Calculated properties

Formula  Symmetry  Case  observed  Functional  Result
C10H6O4  No. 14  -  volume 10.03 Å³/atom (120 K, diffraction)  r2SCAN+rVV10  V/N 9.5 Å³ per atom
copper magnesium vanadium oxide CuMg2V2O8  No. 14  evaluated at temperature T = 300 K  -  DFT-r2SCAN  Λ_median of heat-carrying phonons 57 nm; v_median of heat-carrying phonons 3.7 km s⁻¹; median heat-carrier lifetime 12 ps
LaIrP  I41md  -  electron–phonon coupling constant 0.67 (by McMillan's formula, review quoting the group's 2014 measurements), superconducting temperature 5.3 K  PBEsol + spin-orbit coupling  Eliashberg coupling constant λ 0.90; relative contribution of the three lowest phonon branches to λ 29 %; superconducting transition temperature 6.8 K; superconducting critical temperature Tc (anisotropic calculation) 7.0 K; Tc (McMillan) 7.2 K; critical temperature Tc estimated with the Allen–Dynes equation 7.6 K
ZnB12C2  No. 74  -  -  DFT-HSE06  calculated electronic band gap 1.77 eV
lithium vanadium chloride Li2VCl4  No. 65  -  -  r2SCAN+U shifted to the HSE06 gap  refractive index along the a axis at 589 nm 1.76; index of refraction for b-polarized light (589 nm) 1.77; refractive index along the c axis at 589 nm 1.79
Ti3Pt4Zn2 intermetallic  No. 12  -  -  DFT-r2SCAN  enthalpy of formation -0.81 eV atom⁻¹
TiGeMoO6  No. 7  -  -  r2SCAN+U  highest magnetic moment on any atom 1.02 Bohr magnetons; magnetisation μ0M 0.00 T; magnetic energy difference ΔE = E_other − EFM (lowest-energy other order) -73 meV per magnetic atom
TaV2Ru3 intermetallic  No. 123  -  -  DFT-r2SCAN  free-carrier plasma energy without interband screening 4.34 eV; minimum Drude plasma frequency over polarization directions 2.47 eV; lowest plasmon frequency 10.41 eV; αs (opaque sample) 37 %; VLT (10 nm film) 9 %; hyperbolic bandwidth 0.00 eV
Mn  Im-3m  -  Mn (I-43m): ordered moment 0.2 μB (for Mn)  DFT-r2SCAN  max. atomic-sphere spin moment ms 3.84 Bohr magnetons
Mn2GeO4  Fd-3m  -  -  r2SCAN+U  net spin moment 0.00 μB per atom
Bi12SnO20  I23  -1.2% uniaxial strain along [111]  -  DFT-HSE06  calculated direct band gap 4.041 eV; strain energy Es 0.478 meV atom⁻¹; uniaxial stress (+ tensile, − compressive) -0.774 GPa
SnZnCu2Te3Se  No. 8  -  -  DFT-HSE06  calculated electronic band gap 0.40 eV